At the r2SCAN+rVV10 level, monoclinic C8H2O4Cl4 in P21/c shows a volume of 13.5 Å³ per atom. Measurements on C8H2O4Cl4 (P21/c) find a volume of 14.60 Å³/atom (296 K, diffraction).
According to SevenNet-l3i5 (machine-learned potential), rhombohedral As4 Bi1 La5 in R-3m has a volume of 31.0 Å³ per atom.
According to HSE06, orthorhombic Hg2 Mg1 Se1 Te3 Zn1 in Pmm2 has a volume of 31.7 Å³ per atom.
At the r2SCAN level, trigonal Cu2 Ge1 La1 Si1 Y1 in P3m1 shows a volume of 20.2 Å³ per atom.
According to r2SCAN, monoclinic Cl2 F6 K3 Re1 in C2/m has a volume of 19.9 Å³ per atom.
According to PBE+D3, α-anhydrous beryllium sulfate has a volume of 11.7 Å³ per atom. Experiment gives BeSO4 (I-4) a volume of 11.59 Å³/atom (diffraction).
At the r2SCAN level, monoclinic Co2 Mg5 Sc4 in P2/m shows a volume of 21.2 Å³ per atom.
According to HSE06, tetragonal UB4 (uranium tetraboride) in P4/mbm has a volume of 10.1 Å³ per atom. When UB4 (P4/mbm) is measured, the volume is 9.97 Å³/atom (diffraction).
According to PBEsol+D3(BJ), AgLiHgSiTe4 in I-4 has a volume of 29.2 Å³ per atom.
According to SevenNet-l3i5 (machine-learned potential), Ta3Ag in Pm-3n has a volume of 18.2 Å³ per atom.
According to r2SCAN, Ba3Ge6O9N4 in P3 has a volume of 15.6 Å³ per atom.
At the r2SCAN level, HP-potassium triborate shows a volume of 10.3 Å³ per atom.
According to r2SCAN+U, trigonal F9 K3 Mg2 V1 in P-3m1 has a volume of 13.1 Å³ per atom.
According to r2SCAN, monoclinic Ca1 Ga2 Zn3 in C2/m has a volume of 18.4 Å³ per atom.
According to r2SCAN, orthorhombic Pd1 Sn4 in Ccce (+1% (001) biaxial strain) has a volume of 24.3 Å³ per atom. When unstrained Pd1 Sn4 (Ccce) is measured, the volume is 23.55 Å³/atom (diffraction).
At the r2SCAN level, rhombohedral O2 Pd1 Rh1 in R-3m shows a volume of 12.0 Å³ per atom.
According to PBEsol, cubic AlN (aluminium nitride) in Fm-3m has a volume of 8.3 Å³ per atom. Measurements on AlN (P63mc) find a volume of 10.43 Å³/atom (diffraction).
According to r2SCAN, Cu3TcCl8 in C2 has a volume of 21.6 Å³ per atom.
At the PBEsol level, NaMoIn2F6 in I4/mmm shows a volume of 15.7 Å³ per atom.
According to HSEsol, LaLuAg2Cu2Zn6 in Imm2 (+0.8% biaxial strain in the (010) plane) has a volume of 17.3 Å³ per atom.
At the r2SCAN level, monoclinic Be1 Li1 N8 Sc5 V2 in P2/m shows a volume of 10.0 Å³ per atom.
According to r2SCAN, La6AuSi2 in Immm has a volume of 30.2 Å³ per atom.
According to PET-OMat-S (machine-learned potential), monoclinic Al1 Ga1 O8 Sb2 in P2 (+0.5% (001) biaxial strain) has a volume of 10.8 Å³ per atom.
According to SevenNet-l3i5 (machine-learned potential), monteponite (cadmium monoxide) (+0.8% (001) biaxial strain) has a volume of 13.8 Å³ per atom. In experiments on unstrained CdO (Fm-3m), the volume is 12.95 Å³/atom (diffraction).